First-principles data

- Sr₄Se₃S in P4/mmm: HSE06 calculated min. direct gap 3.10 eV, calculated fundamental gap including spin–orbit effects 2.96 eV, calculated SOC-corrected minimum direct gap 2.96 eV
- WNi₂Ir₂ in C2/m: r²SCAN electronic DOS at the Fermi energy 1.10 per eV per atom
- cubic AlP(110)/HfO₂(010) (Pbca) junction: r2SCAN+rVV10 ideal work of separation 2.10 J/m², smallest cross-interface atomic separation 1.78 angstrom, interface dipole potential step ΔV 0.782 eV
- NbSe in P6₃/mmc, lattice parameters set to NbS values: PBEsol average DOS within approximately ±0.2 eV of the Fermi level 0.591 states/eV per atom, mean Fermi speed 5.667 10⁵ m/s
- Ca₄MgAg in P4/mmm: MACE-MPA-0 (machine-learned potential) (remark: without LO-TO splitting) highest phonon wavenumber at q = 0 (without LO–TO splitting) 179 cm⁻¹
- AgIO4 in I41/a: r2SCAN+SOC spin-orbit-induced spin splitting in the valence band 0.00 meV, valence-band spin-splitting strength α_v 0.00 eV Å, spin-orbit-induced spin splitting in the conduction band 0.00 meV, conduction-band spin-splitting coefficient α 0.00 eV Å
- HfNiAu in Cmcm: r²SCAN average interband ε₂ between 800 and 2500 nm 9.3
- FeB₄ in Immm: r²SCAN shear modulus of elasticity 220 GPa, Young's modulus (Y) 525 GPa, Poisson's coefficient ν 0.19, D_calc 4.56 g/cm3, bulk modulus of elasticity 275 GPa, universal anisotropy index A^U 0.58 [measured: FeB4 (orthorhombic Pnnm): bulk modulus 252 GPa (300 K, single crystal X-ray diffraction in diamond anvil cell)]
- orthorhombic PdGe(101)/tetragonal HgCdTe₂(100) [zincblende (110)] interface: r2SCAN+rVV10 with HSE06 band edges (remark: this method failed a lab check: a barrier's change between two metals on one substrate) φ_Bn -0.26 eV, φ_Bp 0.70 eV
- ZnAlSbTe in R3m, at T = 600 K: r2SCAN+rVV10 cubic anharmonicity of the forces at classical thermal amplitudes as a percentage of the harmonic term 27, percentage of the inverse lifetime of heat-carrying phonons due to four-phonon collisions 26, coherences' conductivity κ_C as a percentage of total lattice thermal conductivity 1
- YbMg₂Sb₂ in P-3m1, holes: HSE06+SOC maximum power factor divided by relaxation time at 300 K with a Seebeck coefficient magnitude of at least 100 μV/K 1.9 ×10¹⁰ W/(m K² s)
- amorphous Al50Si50 oxynitride with 8% N: r2SCAN+rVV10 (remark: a learned potential made the glass) material density 2.708 g/cm3, Young's modulus (Y) 114.649 GPa, mean cationic coordination number ⟨CN⟩ 4.184, average bond distance 1.723 angstrom, per-atom formation energy -2.882 eV atom⁻¹
- orthorhombic BeSiN2 in Pna21, (120) surface: r2SCAN+rVV10 surface energy γ 2.76 J/m²
- Ag₇Se₃S in Cm: r²SCAN electronic DOS at the Fermi energy 0.38 per eV per atom
- TiNi₆In in P4/mmm: r²SCAN saturation magnetization 0.068 T, DOS spin polarization at E_F -71 %
- Fr₂LiYI₆ in Fm-3m: r2SCAN+rVV10 energy above the convex hull 0.0 meV atom⁻¹, D_calc 5.13 g/cm3, formation energy E_f calculated with spin–orbit coupling (SOC) -1.642 eV atom⁻¹
- Hf2AuAl in Amm2: r²SCAN Fermi-level density of states g(E_F) in the presence of SOC 0.78 per eV per atom
- Sr₂Pd₂Au₁₅ in R-3m: r²SCAN CIELAB lightness L* 81, redness (a*) 1, CIELAB b* 9, C* (CIELAB color) 9
- cubic Pd₁₃Te₃(110)/tetragonal InGaSb₂(100) [zincblende (110)] junction: r2SCAN+rVV10 smallest cross-interface atomic separation 2.37 angstrom, interface dipole potential step ΔV 0.66 eV
- Ag2ZrF7 in C2/c: r2SCAN+SOC spin magnetization 0.10 T
- Ti₄AgIn₃ in I4/mmm: r²SCAN orbital-resolved DOS at E_F for Ti 3d (eV⁻¹ per Ti atom) 0.55, orbital-resolved DOS at E_F for Ag 4d (eV⁻¹ per Ag atom) 0.067, orbital-resolved DOS at E_F for In 5s (eV⁻¹ per In atom) 0.006, orbital-resolved DOS at E_F for In 5p (eV⁻¹ per In atom) 0.11
- Hf₂MoO₄(PO₄)₂ in Pbcn: r²SCAN V_zz(Hf) -12.3 ×10²¹ V/m², hafnium electric field gradient (EFG) asymmetry parameter 0.26, magnitude of the Hf quadrupole coupling constant 1001 MHz, maximum hafnium nuclear quadrupole resonance (NQR) frequency 213 MHz, V_zz(Mo) 1.50 ×10²¹ V/m², molybdenum electric field gradient (EFG) asymmetry parameter 0.45
- Zr₂AlO₅ in Cmcm: PBEsol ΔH_f -3.14 eV atom⁻¹
- layered LiCrO₂ in R-3m, at T = 600 K: r2SCAN+U median phonon mean free path for heat conduction 6.0 nm, median group velocity of heat-carrying phonons 4.7 km/s, median τ_ph (heat carriers) 1.2 ps
- LaFe₄Sn₆ in I-42m: r²SCAN shear modulus of elasticity 24.6 GPa, Young's modulus (Y) 66.7 GPa, Poisson's coefficient ν 0.35, D_calc 7.67 g/cm3, bulk modulus of elasticity 75.3 GPa, universal anisotropy index A^U 5.3
- TaO(PO4) in P4/n: r²SCAN energy above the convex hull 20 meV atom⁻¹, cohesive energy per atom 6.44 eV atom⁻¹, D_calc 5.83 g/cm3, formation energy E_f calculated with spin–orbit coupling (SOC) -2.789 eV atom⁻¹
- SrHfGeO₅ in C2/c: r²SCAN K/G 2.27, compressional wave velocity 5.34 km/s, v_t 2.82 km/s, average sound speed v_avg 3.15 km/s, θ_D 389 K, lower limit of lattice thermal conductivity 1.1 W m-1 K-1
- beta-Na₂ThF₆: r²SCAN Kurtz–Perry effective second-harmonic generation coefficient d_KP 0.26 pm/V, max. d_SHG (all polarizations parallel) 0.37 pm/V, nonlinear optical Miller delta δ_M 0.121 pm/V
- SrY₂RhO₆(001) in P2₁/c, terminated by YO over YO: r²SCAN work function φ 3.80 eV
- MnInCl3 in C2/m: r2SCAN+U+rVV10 m*_h,b 1.9 m₀, hole mass 7° off the a-axis 9.4 m₀, effective hole mass along a direction tilted 7° from the normal to the a–b plane 25 m₀
- La₂Ni₄AlSi₃ in P-4m2: PBEsol D_calc 6.475 g/cm3, nearest-neighbor distance averaged over all atoms 2.517 angstrom, lattice parameter a 4.066 angstrom, lattice constant c 9.676 angstrom, avg. NN distance at the La site (16 neighbors) 3.135 angstrom
- BaZn2Bi2 in Pnma: r2SCAN+rVV10 calculated energy gap 0.00 eV